We ran r2SCAN on Ba3Sr2Ca2 [C2/m] and found that its plasma energy ħω_p is 0.57 eV, its r.m.s. Fermi speed is 1.73 ×10⁵ m/s, its ρ_0λ product is 288 ×10⁻¹⁶ Ω m², its lowest plasma frequency ω_p is 0.44 eV, its maximum plasma energy ħω_p is 0.70 eV and its product of resistivity and electron mean free path along the most favourable axis is 215 ×10⁻¹⁶ Ω m².
We ran r2SCAN on the (1 0 0) face of monoclinic Sr4Nb5O15 [C2/m] and found that its E_surf is 1.43 J/m².
We ran HSE12s on LaLu2In [P4/mmm] and found that its average volume per atom is 30.5 Å3/atom.
We ran LDA on Sn [Fm-3m] and found that its average volume per atom is 25.7 Å3/atom. As measured, Sn (I41/amd) has a volume of 27.05 Å³/atom (diffraction).